Computed values

We ran r²SCAN+rVV10 on Ti3Mo3Ge2 [R32, rhombohedral] and found that its volume is 15 Å³ per atom.
When a two-dimensional (2D) nanosheet of Sn2SSe3 [Pm, monoclinic] (2 monolayers) is calculated with rev-vdW-DF2, the cleavage energy is 0.3 J/m².
Measurements on CO2 (Pa-3) find a Poisson's ratio of 0.26 (80 K), a longitudinal speed of sound of 2.9 km/s (80 K, sound velocity measurement by Yamashita and Kato) and a transverse speed of sound of 1.65 km/s (80 K, sound velocity measurement by Yamashita and Kato). Measurements on CO2 (solid, Pa-3) find a Debye temperature of 140 K (calorimetric, from low-temperature heat capacity). When carbon dioxide phase V is calculated with DFT-PBEsol, the elastic constant C33 is 302.6 GPa, the elastic constant C44 is 166.9 GPa, the Poisson's ratio (Hill average) is 0.168, the longitudinal speed of sound in a polycrystal is 9.914 km/s, the transverse speed of sound in a polycrystal is 6.265 km/s and the elastic Debye temperature is 1042 K.
When Lu(OH)2Br [P21/m, monoclinic] is calculated with r²SCAN+D4, the calculated band gap is 4.6 eV.
We ran DFT-r2SCAN on Ba3CaIr2O9 [P-3m1, trigonal] (remark: the magnetic order is undecided) and found that its largest atomic moment is 0.82 μB, its magnetisation is 0.22 T, its size of the spin polarisation at Fermi level is 100 % and its lead of parallel spins over the best other order is 1 meV per magnetic atom.
We ran r²SCAN+rVV10 on TlReO4 [Pnma] and found that its energy of formation is -1.7 eV per atom.
When cubic K3Sb [Fm-3m] is calculated with DFT-PBEsol, the lowest optical phonon at the zone centre (negative if imaginary) is 63.63 cm⁻¹.
We ran PET-MAD on LaRuPO [P4/nmm] and found that its rise of pressure for each kelvin at fixed volume and 300 K by a learned potential is 2.25 MPa/K.
In experiments on unstrained BP (zincblende, F-43m), the electron mass is 0.67 m_e (300 K). When zinc-blende boron phosphide (applied [110]–[001] shear of +2.25%) is calculated with optB88-vdW (remark: doubtful), the mean electron mass is 0.33 electron masses.
We ran DFT-HSE06 on Si4B2As4O17 [Cm] and found that its calculated least direct gap is 5.40 eV.
When Mo (Im-3m) is measured, the Grüneisen parameter is 1.66 (bcc). We ran DFT-PBEsol on molybdenum (Mo) [Im-3m, cubic] (remark: doubtful) and found that its mean Grüneisen parameter at 300 K is 1.654.
When InAl2Sb3 [P3m1, trigonal] (at 3 GPa) is calculated with MACE-MPA-0+D3(BJ) (machine-learned potential), the lowest optical phonon at the zone centre (negative if imaginary) is 32.49 cm⁻¹.
We ran DFT-PBEsol on Na4MoWO8 [F-43m, cubic] and found that its static permittivity is 6.
We ran r²SCAN with independent particles and HSE06's gap, at long wavelengths on cesium hexafluorostannate (Cs2SnF6) [P-3m1, trigonal] and found that its long-wave birefringence by independent particles is 0.012 and its long-wave refractive index by independent particles is 1.49.
We ran r²SCAN+rVV10 on Rb2CrBr4 [P21/c, monoclinic] and found that its density is 3.77 g/cm³, its energy above competing phases is 40 meV/atom and its cohesive energy is 3.17 eV/atom.
When CsCl-type SiRu [Pm-3m, cubic] is calculated with DFT-PBEsol, the density of states within about 0.2 eV of the Fermi level is 0.131 states/eV per atom, the Drude plasma energy (mean over directions) is 5.748 eV and the resistivity times mean free path, ρλ (mean over directions) is 17.09 10⁻¹⁶ Ω m².
When CaPb3S4 [Pm-3m, cubic] is calculated with rev-vdW-DF2, the calculated band gap is 0.4 eV.
We ran optB86b-vdW on TaNbSe2Cl2 [P3m1, trigonal] and found that its density is 6.74 g/cm³.
We ran DFT-r2SCAN on Hf4BSe3 [R3m] and found that its energy of formation is -1.2 eV per atom.
Experimentally, CsCdCl3 (P63/mmc) has a density of 3.96 g/cm³ (single crystal, measured density). We ran r²SCAN+rVV10 on CsCdCl3 [P4/mmm] and found that its density is 4.10 g/cm³, its energy above competing phases is 79 meV/atom and its cohesive energy is 2.99 eV/atom.
When La2Th2O4Te3 [I4/mmm] is calculated with DFT-r2SCAN, the net moment is 0.0 μB per atom.
We ran DFT-PBE on Na2ZnH4 [Pmn21, orthorhombic] and found that its density is 1.72 g/cm³, its energy above competing phases is -18 meV/atom and its cohesive energy is 1.91 eV/atom.
We ran an independent-particle absorption spectrum (r²SCAN+U, shifted to HSE06's gap) on FeS2O6F2 [C2, monoclinic] (gap: HSE06, wavelength: 589, thickness: 500) and found that its calculated height of the onset of absorption above the band gap is 1.64 eV, its absorption coefficient at 589 nm is 0.00 per μm, its limiting solar efficiency of a film 500 nm thick is 0.0 %, its refractive index at 589 nm is 1.57, its birefringence at 589 nm is 0.047 and its Abbe number is 65.5.
When Ba2ZnSb2 [Ibam, orthorhombic] is calculated with r²SCAN+rVV10, the Debye mean of the sound speeds is 2.10 km/s, the highest sound speed in any direction is 3.78 km/s, the lowest sound speed in any direction is 1.49 km/s, the acoustic impedance of a polycrystal is 18.5 MRayl and the least lattice thermal conductivity at 300 K by Cahill's model is 0.36 W/(m K).